Calculated properties

Q: What does DFT-r2SCAN give for N36TaW17Zn18 (P-6m2, hexagonal)?
A: The B0 is 286 GPa.

Task: estimate the DFT-r2SCAN result for KMnO4 (Pnma).
Answer: B0 21 GPa

Task: estimate the DFT-HSE06 result for GeIr (F-43m, cubic).
Answer: B0 140 GPa

Task: estimate the r²SCAN+rVV10 result for As5Y6 (C2/m, monoclinic).
Answer: B0 73 GPa

Q: What does r²SCAN+U+rVV10 give for VOF2 (Pmma)?
A: The B0 is 143 GPa.

Task: estimate the DFT-r2SCAN result for CdSeO4·H2O (P21/c, monoclinic).
Answer: B0 36 GPa

Task: estimate the DFT-r2SCAN result for NbFe6Ge6 (P6/mmm).
Answer: B0 148 GPa

Task: estimate the DFT-r2SCAN result for FePrSi (P4/nmm, tetragonal).
Answer: B0 74 GPa

Task: estimate the r²SCAN+rVV10 result for As4SeTe3W2 (Pm, monoclinic).
Answer: B0 35 GPa

Q: What does DFT-r2SCAN give for AsCd3Cl3 (Pm, monoclinic)?
A: The B0 is 14 GPa.

Task: estimate the DFT-PBEsol result for O7Sb3V (P-1, triclinic).
Answer: B0 28 GPa

Q: What does r²SCAN+U give for Ca4MgFe8O17 (C2)?
A: The B0 is 147 GPa.

Task: estimate the DFT-r2SCAN result for FeNbSb (F-43m, cubic).
Answer: B0 179 GPa

Q: What does DFT-r2SCAN give for CoCuLaSi2 (I-4m2, tetragonal)?
A: The B0 is 114 GPa.

Task: estimate the r²SCAN+D3(BJ) result for HfS6Sn2 (P-31m, trigonal).
Answer: B0 35 GPa

Q: What does DFT-r2SCAN give for In7GaSe8 (R3m)?
A: The B0 is 20 GPa.

Q: What does GFN1-xTB (tight binding) give for GeSi9 (I-4, tetragonal)?
A: The B0 is 82 GPa.

Task: estimate the DFT-r2SCAN result for AlLa2Te (Cmcm, orthorhombic).
Answer: B0 53 GPa

Q: What does optB88-vdW give for NbN (Fm-3m)?
A: The B0 is 311 GPa.
In experiments on it, the bulk modulus is 319 GPa (on a polycrystal).

Q: What does DFT-r2SCAN give for GaIr4Mn3 (Pmmm, orthorhombic)?
A: The B0 is 234 GPa.

Q: What does r²SCAN+rVV10 give for CaS4Sn2Sr (P2/m, monoclinic)?
A: The B0 is 60 GPa.

Q: What does DFT-r2SCAN give for CoGa3GeY (I4mm, tetragonal)?
A: The B0 is 97 GPa.

Q: What does r²SCAN+rVV10 give for Ba2S6Tl3U (C2/m, monoclinic)?
A: The B0 is 35 GPa.

Task: estimate the DFT-r2SCAN result for Co3PtRh2 (P6322, hexagonal).
Answer: B0 238 GPa